r²SCAN+rVV10, at 300 K with vibrations run on InAl2BiSb2 [I-4m2] finished: volume at 300 K with vibrations by r2SCAN = 31.95 Å³ per atom
r²SCAN, at 300 K with vibrations run on larnite (calcium orthosilicate) finished: volume at 300 K with vibrations by r2SCAN = 12.45 Å³ per atom; vs observed: volume = 12.37 Å³/atom (diffraction)